compound & space group & system & theory & result & experiment \\
\hline
CdMn3Br8 & R-3m & for T = 300 K & r2SCAN+U+rVV10 & κ_lat (a axis) 2.5 W/(m·K); κ_lat (b axis) 2.5 W/(m·K); phonon thermal conductivity parallel to c 0.67 W/(m·K) & - \\
Ca3Cu2Zn2P4 & P-3m1 & for T = 300 K & r2SCAN & lattice thermal conductivity κ_L 5.8 W/(m·K); k_L (no isotope scattering) 6.0 W/(m·K); polycrystalline lattice thermal conductivity (100 nm grain size) 3.9 W/(m·K); thermal diffusivity of the lattice 2.8 mm²/s; isochoric volumetric heat capacity 2.05 MJ/(m³ K); heat-capacity-weighted relative anharmonic linewidth (% of phonon frequency) 1.8 & - \\
PrPS4 & I41/acd & for T = 600 K & r2SCAN & lattice thermal conductivity κ_L 1.2 W/(m·K); k_L (no isotope scattering) 1.2 W/(m·K); polycrystalline lattice thermal conductivity (100 nm grain size) 0.87 W/(m·K); thermal diffusivity of the lattice 0.74 mm²/s; isochoric volumetric heat capacity 1.61 MJ/(m³ K); heat-capacity-weighted relative anharmonic linewidth (% of phonon frequency) 4.9 & - \\
GeSi3O8 & P3221 & for T = 600 K & r2SCAN & κ_lat (a axis) 2.0 W/(m·K); κ_lat (b axis) 2.0 W/(m·K); phonon thermal conductivity parallel to c 3.9 W/(m·K) & - \\
Ta2Ir2GaSb & I-42d & at 600 K & r2SCAN & κ_lat (a axis) 9.5 W/(m·K); κ_lat (b axis) 9.5 W/(m·K); phonon thermal conductivity parallel to c 8.7 W/(m·K) & - \\
Ga2SeS & P-3m1 & for T = 600 K & r2SCAN+rVV10 & lattice thermal conductivity κ_L 8.6 W/(m·K); k_L (no isotope scattering) 8.8 W/(m·K); polycrystalline lattice thermal conductivity (100 nm grain size) 5.4 W/(m·K); thermal diffusivity of the lattice 4.9 mm²/s; isochoric volumetric heat capacity 1.76 MJ/(m³ K); heat-capacity-weighted relative anharmonic linewidth (% of phonon frequency) 1.5 & - \\
Cd2SnSiAs4 & I-42m & for T = 600 K & r2SCAN+rVV10 & κ_lat (a axis) 2.8 W/(m·K); κ_lat (b axis) 2.8 W/(m·K); phonon thermal conductivity parallel to c 1.9 W/(m·K) & - \\
Bi3InSn2Se8 & C2/m & at 300 K & r2SCAN+rVV10 & κ_lat (a axis) 0.88 W/(m·K); κ_lat (b axis) 1.6 W/(m·K); phonon thermal conductivity parallel to c 0.65 W/(m·K) & - \\
matlockite-type BaBrF & - & for T = 300 K & r2SCAN+rVV10 & κ_lat (a axis) 3.3 W/(m·K); κ_lat (b axis) 3.3 W/(m·K); phonon thermal conductivity parallel to c 2.3 W/(m·K) & - \\
Gd2SiO5 & P21/c & for T = 300 K & r2SCAN & κ_lat (a axis) 1.8 W/(m·K); κ_lat (b axis) 1.7 W/(m·K); phonon thermal conductivity parallel to c 1.9 W/(m·K) & thermal conductivity 3 W/(m K) (monoclinic P, single crystal) \\
AlPoBr & P21/c & for T = 600 K & r2SCAN+rVV10 & lattice thermal conductivity κ_L 0.51 W/(m·K); k_L (no isotope scattering) 0.51 W/(m·K); polycrystalline lattice thermal conductivity (100 nm grain size) 0.46 W/(m·K); thermal diffusivity of the lattice 0.42 mm²/s; isochoric volumetric heat capacity 1.21 MJ/(m³ K); heat-capacity-weighted relative anharmonic linewidth (% of phonon frequency) 5.1 & - \\
TbCuB5O10 & Ibam & for T = 600 K & r2SCAN & κ_lat (a axis) 1.4 W/(m·K); κ_lat (b axis) 2.9 W/(m·K); phonon thermal conductivity parallel to c 5.2 W/(m·K) & - \\
Sr2LaPtO6 & P21/c & for T = 600 K & r2SCAN & κ_lat (a axis) 1.3 W/(m·K); κ_lat (b axis) 1.3 W/(m·K); phonon thermal conductivity parallel to c 1.4 W/(m·K) & - \\
SrCuP2O7 & P21/c & for T = 600 K & r2SCAN & lattice thermal conductivity κ_L 1.5 W/(m·K); k_L (no isotope scattering) 1.5 W/(m·K); polycrystalline lattice thermal conductivity (100 nm grain size) 1.4 W/(m·K); thermal diffusivity of the lattice 0.51 mm²/s; isochoric volumetric heat capacity 2.89 MJ/(m³ K); heat-capacity-weighted relative anharmonic linewidth (% of phonon frequency) 4.4 & - \\
aragonite-type SrCO3 & - & for T = 300 K & r2SCAN & lattice thermal conductivity κ_L 3.5 W/(m·K); k_L (no isotope scattering) 3.5 W/(m·K); polycrystalline lattice thermal conductivity (100 nm grain size) 2.8 W/(m·K); thermal diffusivity of the lattice 1.7 mm²/s; isochoric volumetric heat capacity 2.09 MJ/(m³ K) & thermal conductivity 1.34 W/(m K) (polycrystal, 99% dense, 304 K, steady state) \\
MgCdS2 & I-42d & for T = 300 K & r2SCAN & κ_lat (a axis) 8.3 W/(m·K); κ_lat (b axis) 8.3 W/(m·K); phonon thermal conductivity parallel to c 8.6 W/(m·K) & - \\
Ba2MgH6 & P-3m1 & for T = 300 K & r2SCAN & lattice thermal conductivity κ_L 5.4 W/(m·K); k_L (no isotope scattering) 5.4 W/(m·K); polycrystalline lattice thermal conductivity (100 nm grain size) 3.5 W/(m·K); thermal diffusivity of the lattice 3.4 mm²/s; isochoric volumetric heat capacity 1.60 MJ/(m³ K); heat-capacity-weighted relative anharmonic linewidth (% of phonon frequency) 3.3 & - \\
Sm3WO6(BO3) & P63 & for T = 300 K & r2SCAN & κ_lat (a axis) 2.8 W/(m·K); κ_lat (b axis) 2.8 W/(m·K); phonon thermal conductivity parallel to c 3.2 W/(m·K) & - \\
raspite (PbWO4) & - & for T = 300 K & r2SCAN & κ_lat (a axis) 1.2 W/(m·K); κ_lat (b axis) 1.7 W/(m·K); phonon thermal conductivity parallel to c 0.96 W/(m·K) & - \\
BaBiAsO6 & P312 & for T = 300 K & r2SCAN & κ_lat (a axis) 5.4 W/(m·K); κ_lat (b axis) 5.4 W/(m·K); phonon thermal conductivity parallel to c 3.4 W/(m·K) & - \\
HfZr2Pd4Sb4 & I-42m & for T = 600 K & r2SCAN & κ_lat (a axis) 3.5 W/(m·K); κ_lat (b axis) 3.5 W/(m·K); phonon thermal conductivity parallel to c 3.6 W/(m·K) & - \\
BaGeSe2 & Pmc21 & for T = 300 K & r2SCAN+rVV10 & κ_lat (a axis) 2.4 W/(m·K); κ_lat (b axis) 1.7 W/(m·K); phonon thermal conductivity parallel to c 1.6 W/(m·K) & - \\
Y2FeCrO6 & P21/c & for T = 600 K & r2SCAN+U & lattice thermal conductivity κ_L 3.4 W/(m·K); k_L (no isotope scattering) 3.4 W/(m·K); polycrystalline lattice thermal conductivity (100 nm grain size) 2.7 W/(m·K); thermal diffusivity of the lattice 0.97 mm²/s; isochoric volumetric heat capacity 3.47 MJ/(m³ K); heat-capacity-weighted relative anharmonic linewidth (% of phonon frequency) 4.3 & - \\
BaGaGeH & P3m1 & for T = 300 K & r2SCAN & lattice thermal conductivity κ_L 7.2 W/(m·K); k_L (no isotope scattering) 7.5 W/(m·K); polycrystalline lattice thermal conductivity (100 nm grain size) 5.1 W/(m·K); thermal diffusivity of the lattice 4.8 mm²/s; isochoric volumetric heat capacity 1.51 MJ/(m³ K); heat-capacity-weighted relative anharmonic linewidth (% of phonon frequency) 0.83 & - \\